DFT results

BaGeSi in P213, pH: 7 by a Pourbaix diagram (r2SCAN, with tabulated energies of ions and oxides) -> Pourbaix decomposition energy at pH 7 and 1.23 V 6.92 eV atom⁻¹, fraction of non-O, non-H atoms dissolved or released as gas at pH 7 and 1.23 V 100 %, volume ratio of oxygen-containing solid products to the parent phase at pH 7 and 1.23 V 0.0
cubic perovskite BaNbO3 in Pm-3m, pH: 7 by a Pourbaix diagram (r2SCAN, with tabulated energies of ions and oxides) -> Pourbaix decomposition energy at pH 7 and 1.23 V 0.44 eV atom⁻¹, fraction of non-O, non-H atoms dissolved or released as gas at pH 7 and 1.23 V 50 %